Computed values

Formula  Space group  System  Functional  Remark  Result  experimental value
orthorhombic BaO3Si  #36  -  r2SCAN, of the electrons alone, at long wavelengths  -  RI 1.687; birefringence δ 0.014  BaO3Si (P212121): refractive index 1.67
rhombohedral indium chromium oxide (InCrO3)  #148  start: HSE06  DFT (HSE06)  -  HSE06 band gap before the G0W0 quasiparticle correction 3.50 eV  -
hexagonal cobalt nickel silicide (CoNiSi)  #194  -  r2SCAN  -  volume per atom 10.7 Å3/atom  -
cubic Pd-In compound PdIn  #221  -  PBEsol  -  ρ(300 K) 12.5 μΩ-cm  -
C15 Au2Na  -  at a pressure of 10 GPa  PBEsol  doubtful  D(E) averaged from about 0.2 eV below to about 0.2 eV above E_F 0.211 states/eV per atom  -
orthorhombic lanthanum aluminum germanide (La2AlGe2)  #71  -  PBEsol  -  D_calc 6.30 g/cc; DOS(E_F) 1.02 per eV per atom  -
rhombohedral mercury tin molybdenum sulfide (HgSnMo2S4)  #166  -  r2SCAN+rVV10  -  D_calc 6.58 g/cc; E_compound − E_competing phases 89 meV/atom; atomisation energy per atom 4.22 eV/atom; DOS(E_F) 0.21 per eV per atom  -
bcc W  -  -2% equibiaxial strain in (111)  PBEsol  -  phonon resistivity ρ_ph perpendicular to c at T = 300 K 4.745 μΩ-cm; c-axis resistivity due to electron-phonon scattering at 300 K 4.915 μΩ-cm; λ 0.299; electron MFP at 300 K 17.77 nm  unstrained W (Im-3m): resistivity 5.28 μΩ cm (polycrystal, 293 K, handbook value), electron–phonon coupling constant 0.26 (femtosecond pump-probe reflectivity); unstrained W (body-centered cubic, Im-3m): resistivity 5.5 μΩ cm